Formula	Symmetry	System	Method	Remark	Average volume per atom [Å^3/atom]	lab value
Mo₃Co₄Ni₅	P4/mmm, tetragonal	-0.75% uniaxial strain along [110]	DFT (PBEsol)	-	11	-
Al₄NAs₂Bi	I-4, tetragonal	-	DFT (PBEsol)	-	21	-
low cristobalite (SiO₂)	-	+2% biaxial strain in the (110) plane	non-SCC DFTB (tight binding)	-	14	unstrained SiO2 (P41212): volume 14.27 Å³/atom (296 K, diffraction)
Nb₂WTe₃S₆	Pmc2₁, orthorhombic	-	vdW-DF3-opt2	-	23	-
NiPdAl₂	P4/mmm, tetragonal	-	DFT (r2SCAN)	-	13	-
Cs₄AuCl₃	Pm-3m, cubic	-	DFT (PBEsol)	-	42	-
Cu₃TaSe₂S₂	Cmm2, orthorhombic	-	DFT (r2SCAN)	-	22	-
ZnAlPSe	R3m, rhombohedral	-	r²SCAN+rVV10	-	21	-
NiAlF₆	R-3, rhombohedral	-	optB88-vdW	doubtful	10	-
Sc5SbTe5	C2/m	-	r²SCAN+rVV10	-	27	-
CsInPuSe3	P21/m	-	r²SCAN+rVV10	-	34	-
RbCoAsO₄	R-3, rhombohedral	-	r²SCAN+U	-	16	-
CuInCl₄	I-4, tetragonal	-	r²SCAN+rVV10	-	25	-
ZrTaSTe₃	P3m1, trigonal	+3% biaxial strain in the (0001) plane	rVV10	-	28	-
Rb₂YPuO₆	Fm-3m, cubic	-	DFT (r2SCAN)	-	16	-
Rb₂IrO₂F₄	C2/m, monoclinic	-	DFT (r2SCAN)	-	16	-